Computed values

At the r2SCAN+U level, orthorhombic Mn16O31 (Amm2, orthorhombic) shows a bulk modulus of 225 GPa. According to GFN1-xTB (tight binding), In2PAs (R-3m) has a bulk modulus of 96 GPa. At the MACE-MPA-0 (machine-learned potential) level, layered hexagonal ScN (from an initial WZ structure) shows a bulk modulus of 168 GPa. As measured, ScN (Fm-3m) has a bulk modulus of 221 GPa (powder, synchrotron XRD in a diamond anvil cell to 53.9 GPa). At the DFT (r2SCAN) level, orthorhombic CrNiGe (Pnma, orthorhombic) shows a bulk modulus of 133 GPa.